DFT results

KScS₂ in R-3m | r2SCAN meta-GGA | volume: 23.0 Å³/atom [measured: volume 22.76 Å³/atom (292 K, diffraction)]
CuInCl4 in I-4 | a fit to the RPA's screening (on r2SCAN's bands) | screening wavenumber: 1.24 Å⁻¹
Zr2B in P-3m1 | DFT (PBEsol) | density: 6.51 g/cm³ | Fermi-level density of states: 0.82 per eV per atom
fluorite-type PtGa₂ in Fm-3m | DFT (PBEsol) | electron mean free path at 300 K: 7.913 nm
cristobalite-type BAsO₄ in I-4, at 9 GPa | MS2 | electron effective mass m*: 0.61 mₑ
BaW₂P₂ in P-6m2 | r2SCAN meta-GGA | volume: 25.1 Å³/atom
hcp Sc in P6₃/mmc | DFT (PBEsol) | volume: 23.7 Å³/atom [measured: volume 24.97 Å³/atom (diffraction)]
Tm₃Cu₄Si₄ (017) in Immm | r2SCAN meta-GGA (remark: on (017), with the saddle 0.28 eV below the gas) | r2SCAN E_act for surface dissociation of NH₃ (gas-phase initial state): 0.00 eV
PtCu₃ in Pm-3m, +0.75% biaxial strain in the (111) plane | r2SCAN meta-GGA | lowest zone-centre optic mode frequency (negative when imaginary): 133.9 1/cm
LaIrSi₃ in I4mm | DFT (PBEsol) | full-QHA αV/3 at 300 K (PBEsol): 8.4 ppm/°C | fraction of the positive thermal expansion canceled by negative-Grüneisen modes at 300 K (PBEsol): 0.0 %
GdRhSb in Pnma | r2SCAN meta-GGA | E_f: -1.07 eV atom⁻¹
Hf3VN4 in Pm-3m | DFT (PBEsol) (remark: not the ground state) | E_f: -1.66 eV atom⁻¹
LiH in P63/mmc | r2SCAN+D4 | volume: 9.2 Å³/atom [measured: LiH (Fm-3m): volume 8.16 Å³/atom (diffraction)]
BaPoO3 in R-3c | HSE06 hybrid DFT | theoretical smallest direct band-gap energy Eg,dir: 0.25 eV
tetragonal PtS, at 7.5 GPa | DFT (PBEsol) (remark: without LO-TO splitting) | top zone-centre optical mode: 507 1/cm
rutile-type WO₂ | r2SCAN meta-GGA | volume: 11.0 Å³/atom [measured: WO2 (P21/c): volume 11.09 Å³/atom (diffraction)]